{"compound": "CaCoF4", "space_group": "Cmmm", "method": "HSE", "computed E_gap [eV]": 5.20}
{"compound": "HfSeH2", "space_group": "Pmn21", "system": "+1% uniaxial strain along [100]", "method": "r²SCAN", "computed E_gap [eV]": 0.36}
{"compound": "LiS", "space_group": "P63/mmc", "system": "+4.5% biaxial strain in the (0001) plane, other dimensions held", "method": "MN15", "computed E_gap [eV]": 4.59}
{"compound": "Sb2Sc3", "space_group": "R-3m", "method": "HSE", "computed E_gap [eV]": 0.00}
{"compound": "Al4Ni2PtW", "space_group": "R3m", "system": "uniaxial strain ε = +0.75% along [11-20]", "method": "HSE", "computed E_gap [eV]": 0.00}
{"compound": "γ-InSe", "space_group": "R3m", "system": "-3% uniaxial strain along [1-100]", "method": "PBEsol+D3(BJ)", "computed E_gap [eV]": 0.45, "observed": "unstrained InSe (rhombohedral, R3m): band gap = 1.32 eV (indirect)"}
{"compound": "NbRu4V3", "space_group": "P4/mmm", "method": "r²SCAN", "computed E_gap [eV]": 0.00}
{"compound": "Al3FeO8Sr2", "space_group": "P21", "method": "HSE", "computed E_gap [eV]": 4.79}
{"compound": "MgZnSe2", "space_group": "Pmn21", "method": "an optimally tuned hybrid with spin-orbit coupling", "computed E_gap [eV]": 3.78}
{"compound": "NiCuSi2", "space_group": "Cmcm", "method": "r²SCAN", "computed E_gap [eV]": 0.00}
{"compound": "Br6Mn2Sn", "space_group": "C2/m", "method": "HSE", "computed E_gap [eV]": 3.21}
{"compound": "Ca2CdCo3", "space_group": "R-3m", "method": "HSEsol", "computed E_gap [eV]": 0.00}
{"compound": "ZrPt9Zn2", "space_group": "P4/mmm", "method": "r²SCAN", "computed E_gap [eV]": 0.00}
{"compound": "CaMgTi2O6", "space_group": "Pmn21", "method": "HSE", "computed E_gap [eV]": 4.08}
{"compound": "AgHf2In3", "space_group": "P4/mmm", "method": "r²SCAN", "computed E_gap [eV]": 0.00}
{"compound": "InLa3S7Zn", "space_group": "P63", "method": "HSE", "computed E_gap [eV]": 3.33}
{"compound": "C20H20S2", "space_group": "P-1", "method": "r2SCAN+rVV10", "computed E_gap [eV]": 2.81}
{"compound": "AlCl6LiRb2", "space_group": "Fm-3m", "method": "GW (G0W0@r2SCAN)", "computed E_gap [eV]": 7.13}
{"compound": "AcKO4Sn", "space_group": "I4mm", "method": "HSE", "computed E_gap [eV]": 4.55}
{"compound": "Na2O7V3", "space_group": "P-31c", "method": "r2SCAN+U", "computed E_gap [eV]": 2.07}
{"compound": "FeIr4", "space_group": "R-3m", "method": "GGA-PBEsol", "computed E_gap [eV]": 0.00}
{"compound": "baddeleyite-type NNbO", "method": "HSE", "computed E_gap [eV]": 2.74, "observed": "NNbO (P21/c): band gap = 2.1 eV (film)"}
{"compound": "Bi2TeS2", "space_group": "R3m", "method": "r2SCAN+rVV10", "computed E_gap [eV]": 0.94}
{"compound": "AgAu2Ca3Pt3Sr3", "space_group": "C2", "method": "HSE", "computed E_gap [eV]": 0.00}